DFT-r2SCAN run on RuV₃Hf₂ (space group R3̄m, No. 166) finished: Hf 5d orbital occupancy per atom = 3.1, occupied Hf 5d band center relative to the Fermi level = -1.45 eV, V 3d orbital occupancy per atom = 3.9, occupied V 3d band center relative to the Fermi level = -1.23 eV, Ru 4d orbital occupancy per atom = 7.3, occupied Ru 4d band center relative to the Fermi level = -2.78 eV
r²SCAN+rVV10 run on AuNiTe₂ (space group R3̄m, No. 166) finished: Te 5p orbital occupancy per atom = 4.3, occupied Te 5p band center relative to the Fermi level = -3.70 eV
r²SCAN+rVV10 run on NpTl₂KCl₈ (space group P2/m, No. 10) finished: minimum Np–Cl interatomic distance = 2.60 angstrom, minimum Tl–Cl interatomic distance = 2.80 angstrom, minimum K–Cl interatomic distance = 3.02 angstrom
r²SCAN+rVV10 run on ordered Cs₀.₅Li₀.₅Sn (space group P6₃/mmc, No. 194) finished: shear modulus G = 8 GPa, Young's modulus = 20 GPa
r²SCAN+rVV10 with HSE06 band edges run on Ta₂Cu₃Tl₃S₈ (space group C2, No. 5), vacant sulfur site, Wyckoff 4c, x = 0.17, y = 1.0, z = 0.93 (remark: further charges may be stable) finished: (+1/+2) defect level above the top of the valence band = 0.48 eV, (+1/+2) defect level below the bottom of the conduction band = 2.14 eV, (0/+1) defect level above the top of the valence band = 1.05 eV, donor ionization energy (0/+1) = 1.57 eV, acceptor ionization energy (-1/0) = 2.27 eV, (-1/0) defect level below the bottom of the conduction band = 0.35 eV
TASK run on TiSi₃C₄ (space group P3m1, No. 156) finished: theoretical minimum direct band gap = 1.946 eV
WC run on ordered Sn₀.₅Ge₀.₅O₂ (space group Cmmm, No. 65), under biaxial strain of +3% in the (001) plane, other dimensions fixed finished: theoretical band gap = 0.47 eV
r²SCAN+rVV10 run on ordered AlSb₀.₂₅As₀.₇₅ (space group P4̄3m, No. 215) finished: lattice thermal conductivity along the a axis at 300 K from the Boltzmann transport equation with r2SCAN = 52.79 W/m-K, lattice contribution to the thermal conductivity along b at 300 K (Boltzmann transport, r2SCAN meta-GGA) = 52.79 W/m-K, lattice thermal conductivity κ_L in the c direction at 300 K from the phonon BTE with the r2SCAN functional = 52.79 W/m-K, cutoff MFP giving half of the total lattice thermal conductivity at 300 K by the BTE with the r2SCAN meta-GGA = 375.9 nm, isotope-pure κ_ph at T = 300 K, averaged over directions (BTE, r2SCAN) = 53.67 W/m-K, four-phonon contribution to the total scattering rate of heat-carrying phonons at 300 K (BTE, r2SCAN) = 16.4 %
DFT-HSE06 run on ordered Sr₀.₅Ca₀.₅TiO₃ (space group Cmcm, No. 63) finished: theoretical minimum direct band gap = 3.59 eV, theoretical energy gap including spin-orbit interaction = 3.57 eV
the RPA on a reaction (on r²SCAN's orbitals) run on Nb₅Si₃ (space group I4/mcm, No. 140) finished: RPA energy released on H₂ uptake = 0.03 eV per molecule
HSEsol run on rock-salt YbAs finished: atomic volume = 23.5 Å³ per atom [experimental value: volume = 23.12 Å³/atom (diffraction)]
DFT-r2SCAN run on orthorhombic Ag2SO4 (space group Fddd) finished: E_hull = 0.0 meV/atom, cohesive energy = 3.85 eV atom⁻¹, theoretical density = 5.41 g/cm³ [experimental value: density = 5.45 g/cm³ (orthorhombic, 302.4 K)]